DFT results

formula  symmetry  system  theory  remark  volume per atom [Å³ per atom]  experimental value
Hg<sub>2</sub>SeTe  Pmmn  -  PET-OMat-S (machine-learned potential)  -  26.9  -
ScZrTiB6  P6mm  -  r²SCAN  -  9.6  -
GdYO<sub>2</sub>  P6<sub>3</sub>/mmc  -  BEEF-vdW  -  18.8  -
AuAsS  P2<sub>1</sub>/m  -  HSE06+D3  -  21.4  -
Ag<sub>2</sub>SiS<sub>3</sub>  P2<sub>1</sub>/c  (001) biaxial strain, ε = +1%  r²SCAN  -  21.6  -
ScCr<sub>6</sub>Si<sub>6</sub>  P6/mmm  -  r²SCAN  -  12.8  -
V<sub>5</sub>Cr<sub>4</sub>Al  P4/mmm  -  r²SCAN  -  13.1  -
HfCoNi<sub>3</sub>Ga<sub>3</sub>  I2<sub>1</sub>2<sub>1</sub>2<sub>1</sub>  -  r²SCAN  -  12.7  -
BaAg5Cd  I-4m2  -  r²SCAN  -  21.8  -
PaIrAl  P-62m  -  r²SCAN  -  19.2  -
zinc-blende CdSe  F-43m  +1.5% uniaxial strain along [110]  r²SCAN  -  29.0  unstrained CdSe (P63mc): volume 28.05 Å³/atom (diffraction)
Nd<sub>2</sub>Te<sub>3</sub>O<sub>12</sub>  P-3m1  -  HSE06  -  16.4  -
Ga2Se2S  Cc  -  r²SCAN  -  24.4  -
Sr<sub>4</sub>Pt<sub>2</sub>AuZn  P-6m2  -  r²SCAN  -  34.5  -
B2 TiAu  -  P = 2.5 GPa  LDA  doubtful  16.0  TiAu (Pm-3m) at ambient pressure: volume 17.23 Å³/atom (diffraction)
Ag4Zn2F9  C2/c  -  r²SCAN  -  14.1  -